- Pt2RhSi (Fmmm, #69): r²SCAN V/N 14.2 A^3/atom
- CeCo9Ga4 (I4/mcm, #140): r²SCAN V/N 13.3 A^3/atom
- HfNb2Mo (Immm, #71): r²SCAN V/N 18.2 A^3/atom
- Cd31PoSe24S8 (Cm, #8): HSEsol V/N 27.4 A^3/atom
- CeGa (R-3m, #166): PBEsol V/N 20.9 A^3/atom
- AgBi(SO4)2 (R-3): r²SCAN V/N 13.0 A^3/atom
- Ce4Pd10In21 (C2/m, #12): r²SCAN V/N 21.5 A^3/atom [observed: volume 21.08 Å³/atom (diffraction)]
- LaNb2Ge2 (I4/mmm): r²SCAN V/N 20.9 A^3/atom
- TbSc2 (R-3m, #166): r²SCAN V/N 27.2 A^3/atom
- beta-HgS: r²SCAN+rVV10 V/N 25.6 A^3/atom [observed: volume 25.05 Å³/atom (diffraction)]
- Sc2Te (P4/nmm): MACE-MPA-0 (machine-learned potential) V/N 26.2 A^3/atom
- ordered Sn0.5Si0.5O2 (P2221, #17): MS1 V/N 18.2 A^3/atom